DFT results

When trigonal Ca3Se2S (#164) is calculated with r2SCAN+rVV10, the average volume per atom is 24.8 Å³ per atom. When V3Si2O8 (Pc) is calculated with r2SCAN+U and HSE06, the largest longitudinal component of the piezoelectric stress tensor in any direction is 1.26 C m⁻², the piezoelectric coefficient d_33 maximized over crystal orientation is 6.2 pC/N, the largest piezoelectric shear constant d is 11.8 pC/N, the abs(d_h) is 0.3 pC/N, the piezoelectric voltage constant g_33 maximized over crystal orientation is 28.7 mV m/N and the largest squared electromechanical coupling coefficient for thickness vibration is 2.1 %. When YInCO (R-3m) is calculated with DFT-LDA, the calculated E_g^dir is 0.483 eV. We ran GGA-PBEsol on tetragonal Bi2O2Te (#139) and found that its electronic DOS in a window of about ±0.4 eV centered on the Fermi energy is 0.072 states/eV per atom. When CsAgBr2 (P4/nmm) is calculated with r²SCAN, the average volume per atom is 36.0 Å³ per atom. In experiments on CsAgBr2 (Cmcm), the volume is 33.86 Å³/atom (diffraction). We ran r2SCAN+rVV10 on rhombohedral RbEuS2 (#166) and found that its formation enthalpy is -1.86 eV atom⁻¹. When orthorhombic CaCuO2 (#65) is calculated with r²SCAN, the T_N is 152 K, the mean-field critical temperature is 400 K, the asymptotic Curie temperature is -351 K, the spin-wave bandwidth is 334 meV, the fastest spin-wave speed is 110 km/s and the slowest spin-wave velocity v_sw is 18 km/s. When tetragonal Ni3PtSi2 (#99) is calculated with r²SCAN, the D(E_F) with spin-orbit interaction is 0.17 per eV per atom and the cohesive energy per atom with spin-orbit coupling (SOC) is 5.24 eV atom⁻¹.